At the HSE06 level, ordered Mg0.5Zn0.5O (P4/mmm, #123) shows a calculated band-gap energy of 3.44 eV. Experimentally, Mg0.5Zn0.5O (alloy) has a band gap of 4.5 eV (film).
According to PBE, fcc iridium (Fm-3m, #225) (under 2.5 GPa pressure) has a calculated band-gap energy of 0.00 eV. Experimentally, Ir (Fm-3m) at ambient pressure has a band gap of 0 eV (a metal, no gap).
According to HSE06@PBE, Na2Te (Fm-3m) (-3% uniaxial strain along [001]) has a calculated band-gap energy of 2.81 eV.
At the PBE0@PBE level, 2H-aluminum phosphide (under 1.5 GPa pressure) shows a calculated band-gap energy of 3.31 eV. As measured, AlP (F-43m) at ambient pressure has a band gap of 2.45 eV (300 K, indirect).
At the HSE06 level, Rb2SnAs2 (Ibam, #72) shows a calculated band-gap energy of 1.50 eV.
According to r2SCAN+rVV10, HfOBr (P4/nmm, #129) (NSP calculation) has a calculated band-gap energy of 0.00 eV.
According to DD-r2SCANH with spin-orbit coupling, Cs2Al2O(AsO4)2 (P-1, #2) has a calculated band-gap energy of 8.40 eV.
According to HSE06, ordered Cs0.5Rb0.5GeBr3 (R3, #146) has a calculated band-gap energy of 1.97 eV.
At the r²SCAN level, SrMgNiH4 (P2_13, #198) shows a calculated band-gap energy of 2.12 eV.
At the r²SCAN level, FeH (F-43m) shows a calculated band-gap energy of 0.00 eV.
According to PBEsol, TaPtNi2Si4 (Pm, #6) has a calculated band-gap energy of 0.00 eV.
According to GW (G0W0@r2SCAN), GaAlSb2 (R3m) (start: r²SCAN) has a calculated band-gap energy of 1.20 eV.
According to HSE06, TlCdAsTe3 (R3m) has a calculated band-gap energy of 0.48 eV.
According to GW (G0W0@PBE), CuAu-ordered In0.5Ga0.5P (P-4m2, #115) has a calculated band-gap energy of 1.61 eV. In the lab, In0.5Ga0.5P (alloy, F-43m) shows a band gap of 1.85 eV (direct).
At the PBE level, LaCoSi (P4/nmm, #129) shows a calculated band-gap energy of 0.00 eV.
At the HSE06 level, RbTlH2S2 (I4/m, #87) shows a calculated band-gap energy of 2.94 eV.
At the r²SCAN level, InAlNSb (R3m, #160) shows a calculated band-gap energy of 0.00 eV.
According to PBEsol0, aluminum tantalate (Cmc2_1, #36) (+3% [001] uniaxial strain, lateral dimensions fixed) has a calculated band-gap energy of 5.79 eV.
According to r²SCAN, Ca2ScOsO6 (P2_1/c, #14) has a calculated band-gap energy of 0.89 eV.
At the HSE06 level, Lu3Sc2Ga3O12 garnet shows a calculated band-gap energy of 5.54 eV.
According to r²SCAN, B1 niobium carbide (ε_biax = +0.8% in the (001) plane) has a calculated band-gap energy of 0.00 eV. In experiments on unstrained NbC (Fm-3m), the band gap is 0 eV (a metal, no gap).
According to WC, rock-salt NaBr (Fm-3m) (-1.5% biaxial strain in the (110) plane, other dimensions held) has a calculated band-gap energy of 4.13 eV. When unstrained NaBr (Fm-3m) is measured, the band gap is 7.4 eV.
According to LDA, AuPdSn2 (P-3m1, #164) has a calculated band-gap energy of 0.00 eV.
According to HSE06, PbSnS2 (Cm, #8) (remark: doubtful: the step to a band edge, which was taken from another method's bands, may not hold here) has a calculated band-gap energy of 0.36 eV. When PbSnS2 (Pnma) is measured, the optical gap is 1.05 eV.
At the HSE06@PBE level, tin(IV) fluoride (I4/mmm, #139) (under 2 GPa pressure) shows a calculated band-gap energy of 5.61 eV.
At the DD-RSH-CAM with spin-orbit coupling level, Rb2NaBiBr6 (Fm-3m, #225) shows a calculated band-gap energy of 4.46 eV.
At the HSE03 level, the (010) surface of GeSiO4 (Cmmm) (12.2 Å film) shows a calculated band-gap energy of 3.87 eV.
According to PBE, potassium tantalate (Pm-3m, #221) (ε_biax = -2.4% in the (001) plane) has a calculated band-gap energy of 2.09 eV. When unstrained KTaO3 (perovskite, Pm-3m) is measured, the band gap is 3.5 eV.
At the HSE06@PBE level, ferroelectric LiTaO3 (R3c) shows a calculated band-gap energy of 5.65 eV. Experiment gives LiTaO3 (R3c) a band gap of 4.8 eV (powder, UV-vis diffuse reflectance).
According to r²SCAN, ScZrAl (P6_3/mmc, #194) has a calculated band-gap energy of 0.00 eV.
According to optB86b-vdW, 3R-NbSe2 (R3m) has a calculated band-gap energy of 0.00 eV. Experimentally, NbSe2 (P63/mmc) has a band gap of 0 eV (a metal, no gap).
At the HSE06@PBE level, potassium bifluoride (I4/mcm, #140) shows a calculated band-gap energy of 9.82 eV.